We ran DFT-LDA on trigonal CaAl$_{2}$C$_{2}$ in P$\bar{3}$m1 and found that its mean atomic volume is 12.5 Å³/atom.

We ran DFT (PBEsol) on wurtzite ZnO in P63mc and found that its mean atomic volume is 11.9 Å³/atom. When ZnO (P63mc) is measured, the volume is 11.90 Å³/atom (298 K, diffraction).

We ran PET-OMAD-S (machine-learned potential) on trigonal Ni$_{2}$Ga$_{3}$ in P$\bar{3}$m1 (under biaxial strain of +2% in the (0001) plane) and found that its mean atomic volume is 13.9 Å³/atom. Experimentally, unstrained Ni2Ga3 (P-3m1) has a volume of 13.89 Å³/atom (diffraction).

We ran r2SCAN meta-GGA on CaB6O10 in P1 and found that its mean atomic volume is 7.7 Å³/atom.

We ran r2SCAN meta-GGA on cubic NaPd$_{2}$ in Fd$\bar{3}$m and found that its mean atomic volume is 17.7 Å³/atom.

When hexagonal CaScSiH in P$\bar{6}$m2 is calculated with r2SCAN meta-GGA, the mean atomic volume is 19.3 Å³/atom.

We ran r2SCAN meta-GGA on triclinic Y$_{2}$Th$_{5}$O$_{13}$ in P1 and found that its mean atomic volume is 15.0 Å³/atom.

When tetragonal ordered Ga$_{0.25}$Al$_{0.75}$As in P$\bar{4}$m2 is calculated with PET-OMAD-S (machine-learned potential), the mean atomic volume is 22.9 Å³/atom.

We ran DFT (PBE) on USbTe in P4/nmm and found that its mean atomic volume is 28.4 Å³/atom. Experimentally, USbTe (P4/nmm) has a volume of 28.15 Å³/atom (diffraction).

We ran r2SCAN meta-GGA on hexagonal MgPdAl in P$\bar{6}$2m and found that its mean atomic volume is 16.2 Å³/atom.

We ran PET-OMat-S (machine-learned potential) on tetragonal RuNiSi$_{4}$ in P4/mmm and found that its mean atomic volume is 14.3 Å³/atom.

When tetragonal BaCa$_{3}$TiN$_{4}$ in I4$_{1}$/a is calculated with r2SCAN meta-GGA, the mean atomic volume is 17.6 Å³/atom.

We ran HSE06 hybrid DFT on cubic BaSrHfSnO$_{6}$ in F$\bar{4}$3m and found that its mean atomic volume is 13.9 Å³/atom.

When ZrTaSi in Ima2 is calculated with vdW-DF2, the mean atomic volume is 18.5 Å³/atom.

We ran r2SCAN meta-GGA on LiBa4Sb3O12 in Im-3m and found that its mean atomic volume is 14.0 Å³/atom.

When zinc-blende AlAs is calculated with PET-MAD-S 1.6 (machine-learned potential), the mean atomic volume is 22.9 Å³/atom. In the lab, AlAs (F-43m) shows a volume of 22.67 Å³/atom (diffraction).

When wurtzite BP (under biaxial strain of +2.4% in the (11$\bar{2}$0) plane) is calculated with PBE+rVV10L, the mean atomic volume is 12.2 Å³/atom. As measured, unstrained BP (F-43m) has a volume of 11.68 Å³/atom (diffraction).

We ran r2SCAN meta-GGA on monoclinic Mn$_{4}$Ta$_{2}$O$_{9}$ in Cc and found that its mean atomic volume is 11.5 Å³/atom.

When tetragonal TaN in I4$_{1}$md is calculated with r2SCAN meta-GGA, the mean atomic volume is 10.8 Å³/atom. Experiment gives TaN (P6/mmm) a volume of 11.31 Å³/atom (diffraction).

When RbBiS2 in R-3m is calculated with DFT (PBEsol), the mean atomic volume is 28.0 Å³/atom.

When tetragonal TiAgGa$_{2}$ in I$\bar{4}$m2 is calculated with PET-OMat-S (machine-learned potential), the mean atomic volume is 16.8 Å³/atom.

We ran r2SCAN+D4 on triclinic NbS$_{2}$Cl$_{2}$ in P$\bar{1}$ and found that its mean atomic volume is 22.4 Å³/atom. Measurements on NbS2Cl2 (C2/m) find a volume of 21.90 Å³/atom (diffraction).

We ran DFT (PBEsol) on rhombohedral MgZnSSe in R3m and found that its mean atomic volume is 22.4 Å³/atom.

When orthorhombic Ti$_{2}$N$_{2}$O in Cmc2$_{1}$ is calculated with DFT (PBEsol), the mean atomic volume is 16.3 Å³/atom.